compound & symmetry & case & method & remark & result & experimental value \\
\hline
Ba$_{2}$LaTe$_{3}$ & C2/m, No. 12 & - & r2SCAN+rVV10 & - & N(E$_{F}$) 0.39 per eV per atom & - \\
La$_{2}$Y$_{3}$Au$_{4}$ & P2$_{1}$/c, No. 14 & - & r2SCAN meta-GGA & - & La-site V$_{zz}$ 7.65 ×10²¹ V/m²; (V$_{xx}$ − V$_{yy}$)/V$_{zz}$ at the La site 0.59; absolute value of the nuclear quadrupole coupling constant of lanthanum 38.1 MHz; highest La NQR frequency 7.86 MHz & - \\
AgCd$_{2}$(BO$_{3}$)$_{2}$ & P-1, No. 2 & - & HSE06 hybrid DFT & - & calculated minimum vertical gap between the valence and conduction bands 2.08 eV & - \\
LuTaO$_{4}$ & P2$_{1}$/c, No. 14 & - & r2SCAN meta-GGA & - & average Lu Bader charge 2.26 e; average Ta Bader charge 3.05 e; average O Bader charge -1.33 e & - \\
Li3CmTe3 & R-3 & - & r2SCAN+rVV10 shifted to the HSE06 gap & - & n$_{∞}$ 2.40; ε$_{inf}$ 5.78; real refractive index (589 nm) 2.58; zero-frequency electronic birefringence Δn(0) 0.004; Δn(589 nm) 0.004; Abbe coefficient 10 & - \\
C40 WAl$_{2}$ & - & - & mBEEF & - & calculated electronic band gap 0.0 eV & - \\
AgRbK$_{2}$OI$_{2}$ & I4mm, No. 107 & - & DFT-LDA & - & effective mass of electrons 0.35 m0 & - \\
CuIn$_{2}$PS$_{2}$ & I-4m2, No. 119 & - & r2SCAN with spin–orbit coupling & The undoped crystal's own electrons and holes change the coefficient by 10 μV/K or more up to 10¹⁸ per cm³ at 300 K, up to 10¹⁹ at 600 K and up to 10²⁰ at 900 K, and the second set's often at heavier doping and lower temperature too. Those values, of which some even have their sign reversed, hang on the gap, and on giving electrons and holes the same relaxation time. r2SCAN usually makes a gap too narrow. HSE06 gives these bands a gap of 0.97 eV & relaxation-time-normalized electrical conductivity of the undoped crystal parallel to the a axis at 300 K 0.024 ×10¹⁸ per Ω m s; relaxation-time-normalized electrical conductivity of the undoped crystal parallel to the a axis at 600 K 0.48 ×10¹⁸ per Ω m s; relaxation-time-normalized electrical conductivity of the undoped crystal parallel to the a axis at 900 K 1.6 ×10¹⁸ per Ω m s; intrinsic electrical conductivity in the c direction divided by the relaxation time at 600 K 0.58 ×10¹⁸ per Ω m s; intrinsic electrical conductivity in the c direction divided by the relaxation time at 900 K 1.8 ×10¹⁸ per Ω m s & - \\
Hg$_{3}$Te$_{2}$Se & Imm2, No. 44 & - & r2SCAN+rVV10 & - & reflectivity (450 nm) 32 %; reflectivity (550 nm) 38 %; reflectivity (633 nm) 40 %; reflectivity (650 nm) 39 % & - \\
Sn$_{4}$As$_{3}$ & R-3m, No. 166 & - & rVV10 & without LO-TO splitting & ω$_{max}$(Γ) 159 cm-1 & Sn4As3 (R3m): highest zone-centre phonon 178 cm⁻¹ (single crystal, polarized Raman) \\
D0a Cu$_{3}$Al & - & - & OFR2 & - & DOS within ~0.4 eV of E$_{F}$ 0.307 states/eV per atom & - \\
C13H11CdNO7 & P-1 & - & r2SCAN with spin–orbit coupling & - & hole-band spin splitting 0.00 meV; valence-band spin-splitting constant 0.00 eV Å; energy separation of the spin-split conduction bands 0.00 meV; spin-splitting coefficient α for conduction electrons 0.00 eV Å & - \\
GeP$_{2}$ & Pa-3, No. 205 & under an applied pressure of 4 GPa & GGA-PBEsol & - & lowest Γ-point phonon frequency excluding acoustic modes (imaginary reported as negative) 86.86 cm-1 & - \\
γ′-AlPt$_{3}$ & - & - & rMS-RPBEl & - & ΔE$_{f}$ -0.8 eV atom⁻¹ & AlPt3 (P4/mbm): formation enthalpy -280 kJ/mol, or -0.7255 eV/atom (quoted from the de Boer 1988 and Pretorius 1991 compilations) \\
rhombohedral Sb$_{2}$Te$_{3}$ & - & - & vdW-DF3-opt2 & - & V/N 33 A^3/atom & volume 31.97 Å³/atom (302 K, diffraction) \\
alpha-Ga$_{4}$GeO$_{8}$ & C2/m, No. 12 & substitutional Mg on the Ga site, Wyckoff position 4i (0.24, 0, 0.64) & DD-RSH-CAM & further charges may be stable & PL FWHM (300 K, electron capture, initial charge 0) 0.77 eV & - \\